First-principles data

Formula, Symmetry, Case, Functional, Remark, Result, measured
TaCo2Ni, No. 123, at the lattice parameters of TaRh2Ni, DFT (PBEsol), -, magnetic moment 0.21 μB/atom, -
Zn2SbTi3O8, R-3m, -, PET-OMat-S (machine-learned potential), -, lowest optical phonon at the zone centre (negative if imaginary) -63.86 cm⁻¹, -
K6SI2Cl2, No. 12, -, HSE06 hybrid DFT, -, calculated least direct gap 2.98 eV; calculated band gap with spin-orbit coupling 2.97 eV; calculated least direct gap with spin-orbit coupling 2.97 eV, -
Sc2Pd3Ga, No. 164, -, r2SCAN meta-GGA, -, interband ε2 (3 eV) 7.4; interband ε2 (5 eV) 12, -
Zn7S2Te5, R3m, -, DFT-LDA, -, calculated smallest direct gap 0.288 eV, -
GaAl3As4, P-43m, -, HSE06 with spin–orbit coupling, -, undoped Seebeck coefficient (900 K) -371 μV/K, -
CsLaGe2O6, P4/mmm, -, vdW-DF-cx, -, density of states within about 0.2 eV of the Fermi level 0.141 states/eV per atom, -
Pb2Cd4SSe5, No. 156, -, r²SCAN+rVV10, -, hole mass (harmonic mean over directions) 1.249 m_e, -
α-arsenic(III) telluride, No. 12, "magnesium replacing arsenic, 4i position, fractional coordinates 0.29, 0, 0.86", r²SCAN+rVV10 with HSE06 band edges, -, transition level above valence band (0/-1) 0.00 eV; transition level below conduction band (0/-1) 0.76 eV, -
Lu6Ni2Sn, Immm, "(011) surface, no spin", r2SCAN meta-GGA, -, surface energy 1.31 J/m2, -
SrNiTiS3, P21/m, -, r2SCAN meta-GGA, -, magnetic moment 0.00 μB/atom, -
Ti3Co, No. 63, -, r2SCAN meta-GGA, -, largest spin moment within a sphere 0.59 μB, -
Cs2CaCu3F12, R-3m, -, r2SCAN meta-GGA, -, states at the Fermi level per eV per atom of its element (Ca 3d) 0.002; states at the Fermi level per eV per atom of its element (Cu 3d) 0.83; states at the Fermi level per eV per atom of its element (F 2p) 0.11, -
Ba3AuZn3, No. 12, -, r2SCAN meta-GGA, -, states at the Fermi level per eV per atom of its element (Ba 5d) 1.11; states at the Fermi level per eV per atom of its element (Au 5d) 0.054; states at the Fermi level per eV per atom of its element (Zn 3d) 0.005, -
A-type yttrium(III) oxide, -, "chlorine replacing oxygen, at (0, 0, 0) on Wyckoff site 1a, growth optimized to form this defect", r²SCAN with HSE06 band edges, -, formation energy with Fermi level at valence band top (charge +1) -2.74 eV, -
thenardite-type silver(I) sulfate, -, "lithium replacing silver, at the allowed chemical potentials that minimize its formation energy", r²SCAN with HSE06 band edges, -, formation energy with Fermi level in mid gap 0.35 eV, -
InGeTe3, P-31m, -, r2SCAN meta-GGA, -, density 5.65 g/cm³; energy above competing phases -22 meV/atom; cohesive energy 2.90 eV/atom, -
Pt2VMo2Se10, No. 164, -, HSE06 hybrid DFT, -, magnetic moment 0.07 μB/atom, -
PdCuTe2Se2, No. 10, 3/3 superlattice, r2SCAN meta-GGA, -, mean distance from Te to its 3 nearest neighbours 2.704 Å; mean distance from Se to its 3 nearest neighbours 2.538 Å, -
SrSb2O4, No. 12, p-type transport, r²SCAN with spin–orbit coupling, -, Seebeck coefficient at 900 K (doping 1e+18 per cm³) 756 μV/K; Seebeck coefficient at 900 K (doping 1e+19 per cm³) 558 μV/K; Seebeck coefficient at 900 K (doping 1e+20 per cm³) 362 μV/K; Seebeck coefficient at 900 K (doping 1e+21 per cm³) 180 μV/K, -
wulfenite (lead(II) molybdate), No. 88, -, r2SCAN meta-GGA, -, magnetic moment 0.00 μB/atom, -
inverse spinel Zn2SnO4, Imma, -, "the study of doping limits (r²SCAN, against HSE06's band edges)", -, n-type doping limit below the conduction-band bottom -0.627 eV; p-type doping limit above the valence-band top 1.31 eV, -
AgS2O6F2 (silver(II) fluorosulfate), No. 2, -, r²SCAN+rVV10, -, field gradient Vzz (F) 24.5 ×10²¹ V/m²; field gradient's asymmetry (F) 0.01, -
MoNiAs, No. 62, -, r2SCAN meta-GGA, -, plasma frequency 2.54 eV; rms Fermi velocity 2.59 ×10⁵ m/s; resistivity times mean free path 21.4 ×10⁻¹⁶ Ω m²; lowest plasma frequency 2.45 eV; highest plasma frequency 2.63 eV; resistivity times mean free path along best axis 19.9 ×10⁻¹⁶ Ω m², -
C13H13F3O2, No. 2, -, r²SCAN+rVV10, -, elastic constant (C24) -4.0 GPa; elastic constant (C25) 0.3 GPa; elastic constant (C26) 1.5 GPa; elastic constant (C34) -2.0 GPa; elastic constant (C35) 0.0 GPa; elastic constant (C36) -0.9 GPa, -
YInO3 (yttrium indate), No. 185, -, r2SCAN meta-GGA, -, band edge's slope at 300 K (conduction edge at a fixed lattice) -0.24 meV/K; band edge's zero point shift (conduction edge at a fixed lattice) -135 meV; band edge's shift at 300 K (conduction edge at a fixed lattice) -171 meV, -
ZrPd14Ag, No. 123, -, r2SCAN meta-GGA, -, colour CIELAB (L*) 83; colour CIELAB (a*) 3; colour CIELAB (b*) 3; colour CIELAB (C*) 4, -
SiO2 (silicon dioxide), No. 5, under biaxial strain of -1.6% in the (010) plane, r2SCAN meta-GGA, -, volume 14.6 Å³/atom, unstrained SiO2 (P3221): volume = 12.55 Å³/atom (diffraction)
Ba2ThAg2Se5(100) surface, No. 12, 6.3 Å thick film, r²SCAN+D3(BJ), -, surface ionization energy 3.80 eV, -
Cu2CdGeTe2S2, C2, -, r2SCAN meta-GGA, -, vibrational free energy (50 K) 28 meV/atom; vibrational free energy (100 K) 23 meV/atom; vibrational free energy (200 K) 0.0 meV/atom; vibrational free energy (298 K) -34 meV/atom; vibrational free energy (600 K) -181 meV/atom; vibrational free energy (1000 K) -435 meV/atom, -
CaF2 (calcium difluoride), No. 225, sodium replacing calcium adjacent to oxygen replacing fluorine, r2SCAN meta-GGA, the host may rearrange around O_F(+2), binding energy (positive if they attract) (Na_Ca(0) + O_F(+2) → Na_Ca–O_F(+2)) 1.26 eV, -
monoclinic HfO2, P21/c, Ca on Hf's site next to interstitial Li, HSE06 hybrid DFT, -, binding energy (positive if they attract) (Fermi level at mid-gap) 0.77 eV, -